Measured properties

| composition | volume of the unit cell, lab-measured |
|---|---|
| ZrN (NaCl type (B1), Fm-3m, Z = 4) | 98.61 Å³, or 12.33 Å³ per atom |
| SrPH10S3O5 (P-1, Z = 4, 223 K, diffraction) | 953.6 Å³, or 11.92 Å³ per atom |
| BaRuO3 (6H perovskite, P63/mmc, 30 atoms per cell) | 397.1 Å³, or 13.24 Å³ per atom |
| SmVO3 (Pm-3m, Z = 1, diffraction) | 58.86 Å³, or 11.77 Å³ per atom |
| Zr2Co (tetragonal, I4/mcm, 12 atoms per cell, X-ray diffraction) | 222 Å³, or 18.50 Å³ per atom |
| VBiO4 (C2/c, Z = 4, 4 K, diffraction) | 310.4 Å³, or 12.93 Å³ per atom |
| C2H6O2 (P212121, 40 atoms per cell, 130 K) | 321.4 Å³, or 8.03 Å³ per atom |
| SrMoO3 (cubic perovskite, Pm-3m, Z = 1) | 62.86 Å³, or 12.57 Å³ per atom |
| LiH6C6NO4 (P21/c, Z = 4, 130 K, diffraction) | 689.1 Å³, or 9.57 Å³ per atom |
| UIrGe (Pnma, Z = 4, polycrystal, X-ray diffraction) | 223.8 Å³, or 18.65 Å³ per atom |
| K2Ni3Se4 (Fddd, Z = 8, cell quoted from ICSD) | 1663 Å³, or 23.09 Å³ per atom |
| KTaGeO5 (Pna21, 64 atoms per cell, diffraction) | 980.1 Å³, or 15.31 Å³ per atom |
| ZnH9C4NO6 (Pnma, 84 atoms per cell, 296 K, diffraction) | 799.9 Å³, or 9.52 Å³ per atom |
| DyNi2B2C (I4/mmm, 12 atoms per cell, single crystal, 295 K, single-crystal X-ray diffraction) | 131.5 Å³, or 10.96 Å³ per atom |
| C20H22CuO4 (P-1, Z = 1, 298 K, diffraction) | 461.3 Å³, or 9.81 Å³ per atom |
| Cs2SeCl6 (Fm-3m, 36 atoms per cell) | 1080 Å³, or 30.00 Å³ per atom |
| GdAgGe (P-62m, 9 atoms per cell, single crystal, single-crystal X-ray diffraction) | 187.8 Å³, or 20.87 Å³ per atom |
| MgSiO3 (Pnma, 20 atoms per cell, diffraction) | 162.5 Å³, or 8.13 Å³ per atom |
| HoPdSn (Fe2P type, P-62m, 9 atoms per cell) | 190.4 Å³, or 21.15 Å³ per atom |
| Sb2Te3 (R-3m, hexagonal axes, 15 atoms per cell, 302 K, diffraction) | 479.6 Å³, or 31.97 Å³ per atom |
| Fe2SiO4 (Pnma, 28 atoms per cell, neutron powder diffraction) | 308.4 Å³, or 11.01 Å³ per atom |
| Mn (α, I-43m, 58 atoms per cell) | 706.9 Å³, or 12.19 Å³ per atom |
| Nd2O2S (hexagonal, P-3m1, Z = 1) | 91.56 Å³, or 18.31 Å³ per atom |
| NiFe2O4 (Fd-3m, 56 atoms per cell) | 579.9 Å³, or 10.36 Å³ per atom |